Formula  Symmetry  Functional  Result  experimental value
ScZr2Sn  P4/mmm  r2SCAN  maximum spin moment within an atomic sphere 0.22 Bohr magnetons  -
trigonal Mn2YbAs2  P-3m1, no. 164  r2SCAN  maximum spin moment within an atomic sphere 3.98 Bohr magnetons  -
tetragonal MnBa2Si2O7  P-421m, no. 113  r²SCAN+U  maximum spin moment within an atomic sphere 4.08 Bohr magnetons; average spin splitting in the highest 1 eV of occupied states 0.000 eV; average spin splitting in the lowest 1 eV of unoccupied states 0.00 eV; energy by which the best altermagnetic configuration is favored over the best non-altermagnetic one 0.1 meV per magnetic atom  ordered moment = 4.1 μB (powder, for Mn, neutron diffraction at 0.53 TN)
ScFe2GeC  Cmcm  r2SCAN  maximum spin moment within an atomic sphere 1.79 Bohr magnetons; energy by which the best altermagnetic configuration is favored over the best non-altermagnetic one -155 meV per magnetic atom  -
tetragonal RuFeMgP2  I-4m2, no. 119  r2SCAN  maximum spin moment within an atomic sphere 1.18 Bohr magnetons  -